Simulation summary

Compound  Symmetry  Theory  Remark  Result  measured
rhombohedral TiCdO3  -  hybrid DFT (HSE06)  -  computed Eg^dir 4.76 eV; computed band gap in the presence of spin-orbit coupling 4.66 eV  TiCdO3 (R-3): band gap 3.98 eV (film, 125.07 nm, UV-Vis transmission), band gap 4.0 eV (film, 151.04 nm, UV-Vis transmission)
PaHoO4  R-3m  hybrid DFT (HSE06)  4f levels left out  computed Eg^dir 4.93 eV  -
Ag3O2(CO3)2  P21/c  hybrid DFT (HSE06)  -  computed Eg^dir 1.22 eV  -
SmKCs2Cl6  Fm-3m  hybrid DFT (HSE06)  4f levels left out  computed Eg^dir 6.54 eV  -
Fr2AgGa3F12  R-3m  hybrid DFT (HSE06)  -  computed Eg^dir 4.69 eV; computed band gap in the presence of spin-orbit coupling 4.59 eV; computed minimum vertical band gap in the presence of SOC 4.59 eV  -
K2Rb2P3  Cmcm  hybrid DFT (HSE06)  -  computed Eg^dir 0.71 eV  -
Sc2USr3P6  C2/m  hybrid DFT (HSE06)  -  computed Eg^dir 1.44 eV; computed band gap in the presence of spin-orbit coupling 1.13 eV; computed minimum vertical band gap in the presence of SOC 1.45 eV  -
C18H12MnN2O4  P-1  r2SCAN+rVV10  -  computed Eg^dir 1.09 eV  -
LuOBr  R-3m  hybrid DFT (HSE06)  -  computed Eg^dir 5.16 eV; computed band gap in the presence of spin-orbit coupling 4.86 eV; computed minimum vertical band gap in the presence of SOC 4.96 eV  -
AlGaBaSe4  P4/nbm  hybrid DFT (HSE06)  -  computed Eg^dir 3.20 eV; computed band gap in the presence of spin-orbit coupling 2.71 eV; computed minimum vertical band gap in the presence of SOC 3.04 eV  -
ordered Cd0.8Zn0.2O  I-4  DFT (r2SCAN)  -  computed Eg^dir 0.15 eV  Cd0.8Zn0.2O (alloy, Fm-3m): optical gap 2.52 eV (film, Optical gap)
Rb3Nd2TmTe6  C2/m  hybrid DFT (HSE06)  4f levels left out  computed Eg^dir 2.51 eV  -
HgCu2GeTeSe3  Cm  hybrid DFT (HSE06)  -  computed Eg^dir 0.46 eV; computed band gap in the presence of spin-orbit coupling 0.34 eV; computed minimum vertical band gap in the presence of SOC 0.34 eV  -
ScLu15O24  C2  hybrid DFT (HSE06)  -  computed Eg^dir 5.42 eV; computed band gap in the presence of spin-orbit coupling 5.39 eV; computed minimum vertical band gap in the presence of SOC 5.39 eV  -
C15H16N2O3  P-1  r2SCAN+rVV10  -  computed Eg^dir 3.23 eV  -
LuFrSe2  R-3m  hybrid DFT (HSE06)  -  computed Eg^dir 2.77 eV; computed band gap in the presence of spin-orbit coupling 2.37 eV; computed minimum vertical band gap in the presence of SOC 2.59 eV  -
C14H13AgF6N5P  P-1  hybrid DFT (HSE06)  -  computed Eg^dir 3.14 eV; computed band gap in the presence of spin-orbit coupling 3.10 eV  -
NiCu2SiSe4  Fmm2  hybrid DFT (HSE06)  -  computed Eg^dir 1.11 eV  -
Fe2LiNaCl8  I-4m2  hybrid DFT (HSE06)  -  computed Eg^dir 3.63 eV  -
PuPdO4  P21/c  hybrid DFT (HSE06)  -  computed Eg^dir 1.97 eV  -
Ba2CdS2I2  I4/mmm  hybrid DFT (HSE06)  -  computed Eg^dir 2.76 eV; computed band gap in the presence of spin-orbit coupling 0.96 eV; computed minimum vertical band gap in the presence of SOC 2.69 eV  -
PdAs2F12  P-1  hybrid DFT (HSE06)  -  computed Eg^dir 4.30 eV  -
AgSbF6  R-3  hybrid DFT (HSE06)  -  computed Eg^dir 3.81 eV; computed band gap in the presence of spin-orbit coupling 3.71 eV; computed minimum vertical band gap in the presence of SOC 3.71 eV  -
CH2O2F2·HF  P-1  hybrid DFT (HSE06)  -  computed Eg^dir 9.82 eV  -